Reported measurements

- BaCaFe4O8 (P-31m, 14 atoms per cell, diffraction): unit cell volume (experimental) 195 Å³
- LaCuSn (P63/mmc, 6 atoms per cell, powder and single-crystal XRD): unit cell volume (experimental) 148.7 Å³
- Sb2FeO4 (Pb3O4 type, P42/mbc, 28 atoms per cell): unit cell volume (experimental) 435.9 Å³
- La2Ni7 (hexagonal 2H, Ce2Ni7-type, P63/mmc, Z = 4, powder XRD): unit cell volume (experimental) 548.6 Å³